Simulation summary

Compound & Symmetry & Case & Method & Remark & Result & observed \\
\hline
MgGaAl & Imma, #74 & - & r²SCAN+SOC & - & formation energy from the elements -0.04 eV per atom & - \\
Ti$_{5}$Ge$_{3}$ & P6$_{3}$/mcm, #193 & - & revTPSS & - & spin moment at the Ti site 0.00 μ_B & - \\
chalcopyrite AgFeSe$_{2}$ & - & - & BLYP & - & formation energy from the elements -0.28 eV per atom & - \\
Ca$_{3}$Mg & Pm$\bar{3}$m, #221 & - & r2SCAN meta-GGA & - & unscreened free-electron (Drude) plasma energy 3.94 eV; lowest plasmon energy 9.01 eV; plasmonic figure of merit −ε′/ε″ at 633 nm 2.1; absorptance averaged over the solar spectrum in the opaque limit 25 %; daylight transmission at 10 nm thickness 61 %; mean interband ε″ (800–2500 nm) 29 & - \\
RhIr$_{3}$Ga$_{4}$ & P4/mmm, #123 & - & r2SCAN meta-GGA & - & unscreened free-electron (Drude) plasma energy 5.02 eV; lowest unscreened intraband plasma energy over electric-field directions 4.92 eV; lowest plasmon energy 19.82 eV; absorptance averaged over the solar spectrum in the opaque limit 46 %; daylight transmission at 10 nm thickness 28 %; hyperbolic window width 0.00 eV & - \\
Ruddlesden-Popper Ba$_{2}$ZrO$_{4}$ & I4/mmm, #139 & - & r²SCAN+SOC & - & V/N 16.9 Å³/atom & volume 17.16 Å³/atom (diffraction) \\
Rb$_{5}$SiAs$_{3}$ & Pnma, #62 & - & r²SCAN + SOC & - & r2SCAN-calculated gap including spin-orbit effects 0.85 eV & - \\
BeAl$_{2}$SiN$_{4}$ & I$\bar{4}$2m, #121 & electron transport & HSE06 + SOC & - & peak relaxation-time-normalized power factor at room temperature 5.6 ×10¹⁰ W/(m K² s); peak relaxation-time-normalized power factor at 600 K 19 ×10¹⁰ W/(m K² s); peak relaxation-time-normalized power factor at 900 K 37 ×10¹⁰ W/(m K² s) & - \\
GeSi5C5Sn & P3m1 & -0.8% biaxial strain in the (0001) plane & PET-MAD-S 1.6 (machine-learned potential) & - & lowest Γ-point phonon frequency excluding acoustic modes (imaginary reported as negative) 79.50 cm⁻¹ & - \\
Rb$_{2}$PuO$_{2}$Cl$_{4}$(100) surface & C2/m, #12 & Rb-terminated, with O beneath & r²SCAN+rVV10 & - & surface energy per unit area 0.20 J/m² & - \\
K$_{3}$VF$_{6}$ & C2/m, #12 & - & r²SCAN+U shifted to the HSE06 gap & - & n$_{∞}$ 1.42; high-frequency dielectric constant 2.03; n(589 nm) 1.43; double refraction at long wavelengths 0.004; optical anisotropy Δn (589 nm) 0.004; Abbe number (ν$_{d}$) 85 & - \\
Rb2CuCl4 & Cmce & at 300 K & r²SCAN+rVV10 & - & phononic part of the thermal conductivity for heat flow along the crystallographic a axis 0.64 W m⁻¹ K⁻¹; lattice thermal conductivity κ$_{l}$ in the b direction 0.81 W m⁻¹ K⁻¹; lattice thermal conductivity along [001] 0.81 W m⁻¹ K⁻¹ & - \\
SrRu$_{2}$As$_{2}$ & I4/mmm, #139 & - & PBEsol+SOC & - & DOS near E$_{F}$ (about ±0.2 eV) 0.362 states/eV per atom & - \\
zinc-blende germanium carbide & - & - & r²SCAN, quasi-harmonic to first order & - & mean linear thermal expansion coefficient at room temperature from r2SCAN 3.6 10⁻⁶/K; average linear thermal expansion coefficient from 300 to 1000 K calculated with r2SCAN 5.2 10⁻⁶/K; mode-averaged Grüneisen parameter at room temperature calculated with the r²SCAN functional 0.871; constant-volume thermal pressure coefficient at room temperature from the r2SCAN functional 1.97 MPa/K & - \\
PdPuO$_{4}$ & P2$_{1}$/c, #14 & - & r2SCAN meta-GGA & - & E(VB) − E(VB−1) in the spin channel of the valence-band maximum 0.00 eV & - \\
Y$_{4}$MgSe$_{7}$ & Cm, #8 & - & r²SCAN+rVV10 & - & mean Bader basin volume V$_{Bader}$ of Y 15.2 Å3; mean Bader basin volume V$_{Bader}$ of Mg 6.1 Å3; mean Bader basin volume V$_{Bader}$ of Se 33.1 Å3 & - \\
Ba$_{2}$SrO$_{3}$ & Fddd, #70 & at a temperature of 300 K & r2SCAN meta-GGA & - & cubic anharmonic force as a percentage of the harmonic force at classical thermal displacements 18; percentage share of four-phonon interactions in the scattering of heat-conducting phonons 14 & - \\
Ba$_{6}$BiSe$_{4}$(100) surface & Cmcm, #63 & Ba$_{6}$BiSe$_{4}$-terminated, with Ba$_{6}$BiSe$_{4}$ beneath & r²SCAN+rVV10 & - & work function Φ 2.29 eV & - \\
Y$_{5}$Tl$_{3}$ & P6$_{3}$/mcm, #193 & - & r2SCAN meta-GGA & - & imaginary part of the dielectric function at 633 nm 19 & - \\
Na2MnGe2Se6 & I4/mcm & - & r2SCAN meta-GGA & - & spin moment at the Mn site 4.31 μ_B & - \\
Zn$_{2}$LaPtGa & I4mm, #107 & - & DFT (PBEsol) & - & lowest Γ-point phonon frequency excluding acoustic modes (imaginary reported as negative) 56.02 cm⁻¹ & - \\
ZrNi$_{4}$Sn & F$\bar{4}$3m, #216 & - & r2SCAN meta-GGA & - & net magnetic moment μ 0.11 μ_B/atom & - \\
NdGa3(BO3)4 & R32 & Si on B's site, site 9e at 0.44 0 0.5, in the growth that favours it most & r²SCAN with HSE06 band edges & further charges may be stable & defect formation energy with E$_{F}$ halfway between the VBM and CBM 1.37 eV & - \\
La$_{3}$Ga$_{4}$Cl & I4/mcm, #140 & - & r2SCAN meta-GGA & - & ε″ (interband, 0.5 eV) 34; ε″ (interband, 0.75 eV) 24; ε″ (interband, 1 eV) 21; ε″ (interband, 1.25 eV) 24; ε″ (interband, 1.5 eV) 22; ε″ (interband, 2 eV) 20 & - \\
ordered Ge$_{0.25}$Si$_{0.75}$O$_{2}$ & P3$_{2}$21, #154 & vanadium substitutional on germanium & r²SCAN with HSE06 band edges & - & number of unpaired electrons (q = +1) 0.00; number of unpaired electrons (q = 0) 1; number of unpaired electrons (q = -1) 2 & - \\
Au4Sb & I4/m & - & r2SCAN meta-GGA & - & density of states at the Fermi energy including spin-orbit interaction 0.28 per eV per atom & - \\
K$_{2}$NiRhF$_{6}$ & I4/mmm, #139 & - & HSE06 hybrid DFT & - & magnitude of the largest Ni magnetic moment within atomic spheres 1.73 μ_B; magnitude of the largest Rh magnetic moment within atomic spheres 0.67 μ_B & - \\
shandite-type Co$_{3}$InSnS$_{2}$ & - & - & r2SCAN meta-GGA & - & Co-projected mean phonon frequency 219 cm⁻¹; In-projected mean phonon frequency 112 cm⁻¹; Sn-projected mean phonon frequency 123 cm⁻¹; S-projected mean phonon frequency 318 cm⁻¹ & - \\
monoclinic HfO$_{2}$(10$\bar{1}$) on ZnO(10$\bar{1}$0) & - & - & r²SCAN+rVV10 with HSE06 band edges & - & VBM of the film relative to the substrate -0.210 eV; CBM of the film relative to the substrate 2.93 eV & the interface of ZnO with HfO2: conduction band offset 2.29 eV (HfO2's edge is the higher) \\
Ba$_{2}$MgIrO$_{6}$ & Fm$\bar{3}$m, #225 & - & HSE06 hybrid DFT & - & calculated direct band gap 1.76 eV & - \\
MgCN2 & R-3m & N vacancy & r²SCAN with HSE06 band edges & further charges may be stable & PL FWHM (300 K, hole capture, initial charge 0) 0.90 eV & - \\
Y$_{3}$AlO$_{6}$ & Cmc2$_{1}$, #36 & native yttrium interstitial, under the most favorable growth conditions for the defect & r²SCAN with HSE06 band edges & - & defect formation energy with E$_{F}$ halfway between the VBM and CBM 2.91 eV & - \\